Formula & Space group & Method & Volume [Å³ per atom] & expt. \\
\hline
Al6PAs5 & P-4m2 & PBEsol & 22.5 & - \\
TiTaCo2Si2 (titanium tantalum cobalt silicide) & Amm2 & TM & 12.9 & - \\
intermetallic FeCo & Fd-3m & r²SCAN & 11.3 & FeCo (Pm-3m): volume 11.66 Å³/atom (diffraction) \\
CuH2S2O8 & P2_1/c & r²SCAN+U+rVV10 & 10.8 & - \\